Task: estimate the r²SCAN+rVV10 shifted to the HSE06 gap result for C16H12CdN10S2 [P-1, #2].
Answer: onset of direct absorption at 1 per μm 4.26 eV, calculated onset above band gap 0.12 eV, onset of direct absorption at 10 per μm 5.02 eV, direct absorption at 589 nm 0.00 per μm and efficiency of an ideal solar cell 0.5 μm thick by direct absorption 0.0 %

Task: estimate the r²SCAN+rVV10 result for Cs2P2Si [Ibam, #72].
Answer: highest phonon frequency 482 cm-1, highest longitudinal phonon frequency at gamma 482 cm-1, mean phonon frequency 188 cm-1, Debye temperature of the mean phonon frequency 361 K, widest phonon gap 37 cm-1 and zero point energy 35.0 meV/atom

Task: estimate the r²SCAN with HSE06 band edges result for Cl substituting for O in orthorhombic B3BiO6 (4a (0.21, 0.31, 0.54)) (remark: further charges may be stable).
Answer: zero phonon line (hole capture at charge 0) 4.48 eV, relaxation energy (hole capture at charge 0) 0.98 eV, mean phonon energy (hole capture at charge 0) 76 meV, lower bound on the Huang Rhys factor (hole capture at charge 0) 12.9, classical barrier to nonradiative capture (hole capture at charge 0) 3.13 eV and emission peak if radiative (hole capture at charge 0) 3.50 eV

Q: What does r²SCAN+rVV10 give for Ag2Ba8Ni [C2/m, #12]?
A: The site moments (Ni) is 0.05 μB.

Task: estimate the r²SCAN result for TaV2W2Si10 [I4/mmm].
Answer: density of states within about 0.4 eV of the Fermi level 0.266 states/eV per atom

Task: estimate the r²SCAN result for B2O5SrZn [C2, #5].
Answer: mean on site force constant (Sr) 102 N/m, mean on site force constant (Zn) 196 N/m, mean on site force constant (B) 635 N/m and mean on site force constant (O) 350 N/m

Task: estimate the r²SCAN result for BaGa6Ir4 [P-6m2, #187].
Answer: states at the Fermi level 0.41 per eV per atom

Q: What does r²SCAN give for La3S7Ta [Cmcm, #63]?
A: The formation energy is -2.1 eV per atom.

Task: estimate the r²SCAN result for Cu46Zr46Al8 glass (remark: a learned potential made the glass; not converged).
Answer: thermopower at 300 K 0.5 μV/K

Q: What does HISS give for MgNZr2 [C2/m, #12] (remark: doubtful)?
A: The density of states within about 0.4 eV of the Fermi level is 0.395 states/eV per atom.

Task: estimate the r²SCAN result for HfAu2Zn [P4/mmm].
Answer: mean Bader basin volume (Hf) 14.0 Å³, mean Bader basin volume (Au) 21.8 Å³ and mean Bader basin volume (Zn) 11.9 Å³

Task: estimate the r²SCAN result for GaSiSr2 [P21/m, #11].
Answer: resistivity times mean free path along worst axis 87.7 ×10⁻¹⁶ Ω m²

Q: What does r²SCAN give for LaPtCu [P-6m2]?
A: The states at the Fermi level is 0.57 per eV per atom.

Task: estimate the r²SCAN result for Ba8In2Bi [C2/m].
Answer: states at Fermi level with spin-orbit coupling 0.47 per eV per atom

Q: What does r²SCAN give for CrRh2Pt8 [C2/m]?
A: The sizes of spin moments (with spin-orbit coupling, Cr) is 3.00 μB, the sizes of spin moments (with spin-orbit coupling, Rh) is 0.77 μB, the sizes of spin moments (with spin-orbit coupling, Pt) is 0.21 μB and the net spin moment (with spin-orbit coupling) is 0.02 μB per formula unit.

Q: What does r²SCAN+rVV10 give for PrMg(110) on CdO(100)?
A: The shortest distance across is 1.99 Å and the interface dipole is -0.10 eV.

Task: estimate the r²SCAN+rVV10 result for LaOF(001) on TiAl(110) (remark: this method missed its lab check).
Answer: static permittivity of the film along the normal 10.7

Q: What does GGA-PBEsol give for Ga2Nb3 [P4/mbm, #127]?
A: The density is 8.470 g/cm³, the mean distance to the nearest neighbour is 2.558 Å, the lattice constant a is 6.868 Å, the lattice constant c is 3.476 Å and the mean distance from the Ga site to its first shell of neighbours is 2.443 Å.
Experimentally, it has a = 6.922, c = 3.5 Å (diffraction).

Q: What does r²SCAN give for sphalerite (SZn)?
A: The formation energy is -1.0 eV per atom.
Measurements on it find a formation enthalpy of -205.98 kJ/mol, or -1.0674 eV/atom (298 K, more stable of two crystalline forms).

Task: estimate the r²SCAN+SOC result for Pt4I5Br3 [P1].
Answer: mean electron effective mass 0.87 electron masses

Task: estimate the r²SCAN result for HfSi2Ta3 [Fmm2, #42].
Answer: mean energy of a set of vacancies 2.65 eV

Task: estimate the r²SCAN result for Hg substituting for Cd in Cd2MnO6Sb [C2/m, #12] (1-in-8 replacement) (remark: not the ground state).
Answer: net spin moment of the cell 16 μB and largest spin moment on one atom 3.463 μB

Q: What does HSE06 give for GaSb(110) on an InGaAs2(100) [zincblende (110)] substrate, lattice match 3 (remark: this method missed its lab check)?
A: The valence offset (film less substrate) is 0.60 eV and the conduction offset (film less substrate) is 0.66 eV.

Task: estimate the r²SCAN+rVV10 result for RhTe5Y6 [C2/m, #12].
Answer: volume 29 Å³ per atom